{"formula": "monoclinic Ca4AsCl5", "sg": "C2/m, #12", "xc": "r²SCANh", "calculated smallest direct gap [eV]": 2.67, "calculated SOC-corrected band gap [eV]": 2.63, "theoretical density [g/cm^3]": 2.43, "energy above the convex hull of competing phases [meV atom⁻¹]": 17}
{"formula": "orthorhombic Sc2PbSe4", "sg": "Pnma, #62", "xc": "r²SCAN+rVV10", "calculated smallest direct gap [eV]": 1.65, "calculated SOC-corrected band gap [eV]": 1.32}
{"formula": "scheelite HfGeO4", "xc": "PBE0", "calculated smallest direct gap [eV]": 7.15}
{"formula": "monoclinic C10H22Cl4N2Pt", "sg": "P21/c, #14", "xc": "HSE", "calculated smallest direct gap [eV]": 3.92, "calculated SOC-corrected band gap [eV]": 3.73, "calculated lowest direct bandgap including spin-orbit interaction [eV]": 3.73}
{"formula": "hexagonal BiSnK", "sg": "P63mc, #186", "xc": "r²SCAN+rVV10", "calculated smallest direct gap [eV]": 0.22, "calculated SOC-corrected band gap [eV]": 0.00}
{"formula": "monoclinic C18H14BrNO", "sg": "P21, #4", "xc": "HSE", "calculated smallest direct gap [eV]": 2.49, "calculated SOC-corrected band gap [eV]": 2.47}
{"formula": "orthorhombic AgSbTe", "sg": "Pnma, #62", "xc": "HSE", "calculated smallest direct gap [eV]": 0.15}
{"formula": "Li3LuSb2", "sg": "P-3m1", "xc": "HSE", "calculated smallest direct gap [eV]": 1.45, "calculated SOC-corrected band gap [eV]": 0.00}
{"formula": "NdCrO4Cl", "sg": "C2/m", "xc": "HSE", "remark": "4f levels left out", "calculated smallest direct gap [eV]": 3.05}
{"formula": "monoclinic Tb2LaRb3Se6", "sg": "C2/m, #12", "xc": "HSE", "remark": "4f levels left out", "calculated smallest direct gap [eV]": 3.20}
{"formula": "monoclinic PaInTl2Cl8", "sg": "P2/m, #10", "xc": "HSE", "calculated smallest direct gap [eV]": 1.97, "calculated SOC-corrected band gap [eV]": 1.82, "calculated lowest direct bandgap including spin-orbit interaction [eV]": 1.84}
{"formula": "orthorhombic MgLu2S4", "sg": "Pnma, #62", "xc": "HSE", "calculated smallest direct gap [eV]": 2.91, "calculated SOC-corrected band gap [eV]": 2.83}
{"formula": "tetragonal C4H12BrN", "sg": "P4/nmm, #129", "xc": "r²SCAN+rVV10", "calculated smallest direct gap [eV]": 5.38}
{"formula": "orthorhombic Se", "sg": "P212121, #19", "xc": "HSE", "calculated smallest direct gap [eV]": 2.34, "calculated SOC-corrected band gap [eV]": 2.22, "lab value": "Se (P3121): band gap = 1.8 eV (298 K); Se (P3221): smallest direct gap = 1.95 eV (at an unstated temperature)"}
{"formula": "cubic In5S4", "sg": "Pa-3, #205", "xc": "HSE", "calculated smallest direct gap [eV]": 0.66, "calculated SOC-corrected band gap [eV]": 0.58}
{"formula": "rhombohedral Ni4MgO8", "sg": "R-3m, #166", "xc": "r²SCANh", "calculated smallest direct gap [eV]": 1.45, "theoretical density [g/cm^3]": 4.82, "energy above the convex hull of competing phases [meV atom⁻¹]": 59}